| Crystal | Symmetry | Case | Theory | Remark | Result | lab value |
|---|---|---|---|---|---|---|
| rhombohedral Ag3PtPd3 | R-3, no. 148 | - | DFT-r2SCAN | - | partial DOS of Pd 4d states at EF per eV and Pd atom 0.97; partial DOS of Pt 5d states at EF per eV and Pt atom 1.13; partial DOS of Ag 4d states at EF per eV and Ag atom 0.081 | - |
| triclinic C17H12Cl5N4Re | P-1, no. 2 | - | r²SCAN+rVV10 | - | distance to the convex hull 301 meV atom⁻¹; cohesive energy per atom 5.04 eV atom⁻¹; mass per unit volume 2.17 g/cm³; formation energy E_f calculated with spin–orbit coupling (SOC) -0.095 eV atom⁻¹ | - |
| tetragonal K2SeF2Cl4 | I4/mmm, no. 139 | - | SevenNet-l3i5 (machine-learned potential) | without LO-TO splitting | ω_max(Γ) 377 1/cm | - |
| tetragonal GaMnGe | P4/nmm, no. 129 | - | LDA+SOC | - | net magnetization 0.53 Bohr magnetons per atom | saturation moment per atom = 0.5533 μB (4.2 K, saturation magnetization) |
| monoclinic Co2Te5 | C2/c, no. 15 | - | DFT-r2SCAN | - | ΔHf -0.09 eV atom⁻¹ | - |
| tetragonal CdDy2Ge2 | P4/mbm, no. 127 | - | DFT-r2SCAN | - | elastic constant C11 123 GPa; elastic constant C12 57.6 GPa; elastic constant C13 61.0 GPa; elastic constant C33 139 GPa; elastic constant C44 76.9 GPa; elastic constant C66 60.9 GPa | - |
| cubic PbRhNb | F-43m, no. 216 | - | rSCAN | - | volume per atom 20.4 Å3/atom | - |
| BaGdAgS3 | Cmcm | - | DFT-HSE06 | - | calculated smallest valence-to-conduction band separation at the same k-point 2.81 eV | - |
| orthorhombic SnAl2Y2 | Cmmm, no. 65 | - | DFT-r2SCAN | - | Fermi-level density of states 0.34 per eV per atom | - |
| β-Al1.25In0.25Ga0.5O3/β-Al0.25Ga1.75O3 on β-Ga2O3(−201) | - | - | a dielectric-dependent hybrid+SOC | this method failed a lab check: barrier for holes | band offset VBM(β-Al1.25In0.25Ga0.5O3) − VBM(β-Al0.25Ga1.75O3) -0.095 eV | - |
| tetragonal ZnBeSi2As4 | I-4, no. 82 | - | r²SCAN+rVV10 | - | B0 82 GPa | - |
| La0.9Y0.1NbO4 | C2/c, no. 15 | random-alloy phase | DFT-HSE06 | - | calculated energy gap including spin-orbit interaction 5.35 eV; calculated smallest valence-to-conduction band separation at the same k-point 5.42 eV; calculated band gap bowing parameter 0.08 eV | - |
| rhombohedral YOF | R-3m, no. 166 | ruthenium interstitial migration, rhombohedral, charge state +1, unpaired electrons: 1 | DFT-r2SCAN | The lowest form's or the saddle's largest moves, in the smaller cell and then in HSE06, add up to over 0.8 Å, so HSE06's value is less sure | (0 0 1) in-plane migration barrier 3.29 eV; migration barrier ΔEm in all three dimensions (upper limit) 4.00 eV | - |
| hexagonal SnCuLa3Se7 | P6_3, no. 173 | biaxially strained by +1.2% in the (0001) plane | DFT-PBEsol | - | strain-induced change in total energy 1.998 meV atom⁻¹; average in-plane stress (tensile positive) 1.050 GPa | - |
| monoclinic UFeI6 | C2/m, no. 12 | - | r²SCAN+U+rVV10 | - | hole mass 2° off the c-axis 5.7 m₀; m*h,b 24 m₀ | - |
| orthorhombic AlVGe | Fdd2, no. 43 | - | DFT-r2SCAN | - | mean Bader atomic volume of vanadium 12.5 Å3; mean Bader atomic volume of aluminum 10.6 Å3; mean Bader atomic volume of germanium 20.5 Å3 | - |
| InCdTlBr6 | - | (11-20)-oriented slab, approximately 10 Å thick | DFT-r2SCAN | - | electron affinity 4.00 eV | - |
| rhombohedral FeKO2 | R3, no. 146 | (01-12) facet | DFT-r2SCAN | may be polar | surface energy 0.63 J m-2 | - |
| Na2ZnGe2S6 | Cc | - | DFT-r2SCAN | - | cohesive energy per atom 3.48 eV atom⁻¹ | - |
| AgCuCdSiS4 | I-4 | - | DFT-r2SCAN | - | volume per atom 20.6 Å3/atom | - |
| rhombohedral ScCuTe2 | R3m, no. 160 | - | r²SCAN+rVV10 | - | average phonon frequency 133 1/cm; Debye temperature from the mean phonon frequency 255 K; widest phononic band gap 0 1/cm; zero-point energy 24.7 meV atom⁻¹; specific heat capacity at constant volume cV (T = 298 K) 0.264 J/(g K) | - |
| Ni2Rh | C2/c | - | DFT-r2SCAN | - | partial DOS of Ni 3d states at EF per eV and Ni atom 0.84; partial DOS of Rh 4d states at EF per eV and Rh atom 0.68 | - |
| triclinic MgBi4O8 | P-1, no. 2 | - | HSE06+SOC | - | intrinsic conductivity normalised by the scattering time τ along the axis of highest σ at 900 K 0.00058 ×10¹⁸ per Ω m s; electrical conductivity divided by relaxation time (undoped, second-best conducting axis, 900 K) 0.00033 ×10¹⁸ per Ω m s; smallest principal value of intrinsic σ/τ at 900 K 0.00018 ×10¹⁸ per Ω m s | - |
| a-Ta0.6B0.4O2.1–GaN interface | - | - | DFT-r2SCAN | a learned potential made the glass | density of the dielectric 4.971 g/cm³; insulator ε∞ 3.131 | - |
| monoclinic ordered Cs0.5Rb0.5Ag3Te0.5S1.5 | Cm, no. 8 | - | DFT-PBEsol | - | volume per atom 30.6 Å3/atom | - |
| SrPdCuAs2 | P4/nmm | - | DFT-r2SCAN | - | main component Vzz of the EFG tensor at Sr 1.91 ×10²¹ V/m²; asymmetry parameter of the electric field gradient at Sr 0.00; magnitude of e²qQ/h at the Sr site 14.1 MHz; frequency of the uppermost Sr NQR line 2.35 MHz; main component Vzz of the EFG tensor at Cu 0.49 ×10²¹ V/m²; asymmetry parameter of the electric field gradient at Cu 0.00 | - |
| rhombohedral In6TeO12 | R-3, no. 148 | tellurium vacancy defect, Δμ at the growth limit of lowest defect ΔHf | r²SCAN with HSE06 band edges | further charges may be stable | defect formation energy with EF halfway between the VBM and CBM 7.82 eV | - |
| In4AlN5 | Imm2 | -1.2% uniaxial strain along [010] | B1WC | - | calculated bandgap 1.00 eV | - |
| ordered Hf0.5Zr0.5O2 | Pc, no. 7 | lanthanum–aluminum defect pair (La(Hf)–Al(Hf)), ordered mixed crystal | DFT-r2SCAN | the host may rearrange around Al_Hf–La_Hf(+1); the host may rearrange around Al_Hf–La_Hf(0) | ε(+/0) − Ev -0.20 eV | - |
| tetragonal TaScPtO6 | P4_2nm, no. 102 | - | DFT-HSE06 | - | calculated bandgap 2.68 eV | - |
| a-Zr0.7Ti0.3O1.22N0.52–monolayer WSe2 interface | - | - | r²SCAN with hybrid band edges | a learned potential made the glass; this method failed its lab check | band offset CBM(Zr0.7Ti0.3O1.22N0.52) − CBM(WSe2) 0.474 eV; band offset VBM(WSe2) − VBM(Zr0.7Ti0.3O1.22N0.52) 1.478 eV | - |
| monoclinic PtBa6P2 | C2/m, no. 12 | - | r²SCAN+rVV10 | - | elastic shear modulus 5.8 GPa; Young's modulus (Y) 15.3 GPa; Poisson's coefficient ν 0.33; mass per unit volume 4.14 g/cm³; bulk modulus B 14.1 GPa; universal anisotropy factor AU 3.7 | - |